* amorphous germanium-arsenic-tellurium-selenium (22 at.% Ge, 19 at.% As, 28 at.% Te and 31 at.% Se): r²SCAN+rVV10 (remark: a learned potential made the glass) harmonic heat capacity at 100 K 0.199 J/(g K), harmonic heat capacity at 150 K 0.233 J/(g K), harmonic heat capacity at 200 K 0.250 J/(g K), harmonic heat capacity at 250 K 0.258 J/(g K), harmonic heat capacity at 300 K 0.263 J/(g K), harmonic heat capacity at 400 K 0.269 J/(g K)
* Ba2Zn2As2O [C2/m]: r2SCAN meta-GGA root-mean-square displacement of Ba along one axis at 298 K 0.104 Å, root-mean-square displacement of Zn along one axis at 298 K 0.101 Å, root-mean-square displacement of As along one axis at 298 K 0.093 Å, root-mean-square displacement of O along one axis at 298 K 0.109 Å
* SrMoO4(112) covered by Ir(001): r²SCAN+rVV10 with HSE06 band edges Schottky barrier height for electrons 1.64 eV
* V3As2Se3 [P2_1/m]: r²SCAN+rVV10 density 5.76 g/cm³, decomposition energy ΔEd (compound minus competing phases) 55 meV per atom, E_coh per atom 4.40 eV per atom, DOS at EF 0.29 per eV per atom
* SnS2 [R-3m], +1.6% biaxial strain in the (0001) plane: PET-MAD-S 1.6+D3(BJ) (machine-learned potential) (remark: without LO-TO splitting) highest Γ-point phonon frequency 360 cm^-1; vs experiment: unstrained SnS2 (P-3m1): highest zone-centre phonon = 339 cm⁻¹ (single crystal, room-temperature far-infrared reflectivity)
* LaAlCl6 [Fm-3m]: PBEsol+SOC ν (Hill average) 0.326, polycrystalline longitudinal sound velocity 5.114 km/s, polycrystalline transverse sound velocity 2.600 km/s, θD from elastic constants 272.2 K
* Ni8Sn [I4/mmm], -3% biaxial strain in the (001) plane: r2SCAN meta-GGA average DOS within approximately ±0.2 eV of the Fermi level 1.036 states/eV per atom, near-EF spin polarization -63.47 %, highest spin moment of any atom 0.596 Bohr magnetons, energy difference ΔE with respect to the unstrained lattice 18.03 meV per atom, mean in-plane stress (negative in compression) -9.096 GPa
* CaPuO2Br [P2_1/m]: r²SCAN+U Br 4p orbital occupancy per atom 5.5, mean energy of the filled bromine 4p states measured from the valence band edge -4.35 eV
* cyclohexaselenium (selenium), at 4 GPa: PET-MAD-S 1.6+D3(BJ) (machine-learned potential) softest optical mode frequency at q = 0 (negative if unstable) 86.45 cm^-1
* Fr2NpF6 [P-3m1], neptunium-237 Mössbauer spectra: r2SCAN meta-GGA δ(Np) relative to NpAl2 -7 mm/s
* RbNi4As3 [P4/mmm]: r2SCAN meta-GGA As 4p orbital occupancy per atom 3.9, EF-referenced center of mass of the occupied As 4p partial DOS -3.94 eV
* Pm-3m YZn(111)/Pnma ScAlO3(110) stack, lattice match 3: r²SCAN+rVV10 minimum interfacial distance 2.12 Å, dipole potential step across the interface 0.333 eV